Simulation summary

In the lab, As2O3 (monoclinic, P21/c) shows a band gap of 4.0 eV. Calculations on tetragonal As2O3 [P-421c] with HSE06 yield a calculated smallest direct gap of 4.253 eV and a hole mass (harmonic mean over directions) of 2.008 m_e.
With r2SCAN, we obtain for tetragonal MgNi4Zn8 [I4/mmm] an electrons per atom (filled shells, Ni 3d) of 9.1, a band centre from the Fermi level (filled shells, Ni 3d) of -1.88 eV, an electrons per atom (filled shells, Zn 3d) of 10 and a band centre from the Fermi level (filled shells, Zn 3d) of -7.55 eV.
With r2SCAN, we obtain for rhombohedral MgHfO3 [R-3] an electronic permittivity of 3.71, an ionic permittivity of 10.2, a refractive index of 1.93, a birefringence of 0.136, a reflectance below the gap of 0.100 and an electronic polarisability of 6.49 Å³ per formula unit.
Calculations on SmBi2TiNbO9 [P21] with HSEsol yield an electronic permittivity of 5.28, a lowest optical vibration at Γ of 40 cm⁻¹ and a highest vibration at Γ, with the longitudinal shift of 869 cm⁻¹.
Calculations on monoclinic WTaGeSi3 [Cm] with PET-OMAD-S (machine-learned potential) yield a volume of 14.2 Å³ per atom.
Calculations on CeCo2Al8 [Pbam] with r2SCAN yield a mean Bader basin volume (Ce) of 21.4 Å³, a mean Bader basin volume (Co) of 30.6 Å³ and a mean Bader basin volume (Al) of 11.7 Å³.
When AgC6F5 (Cmcm) is measured, the volume is 13.15 Å³/atom (173 K, diffraction). Calculations on orthorhombic AgC6F5 [Cmcm] with r2SCAN+rVV10 yield a volume of 12.5 Å³ per atom.
With r2SCAN, we obtain for monoclinic Li2Pb3PuS6 [C2/m] a distance to the next valence band of its spin of 0.16 eV.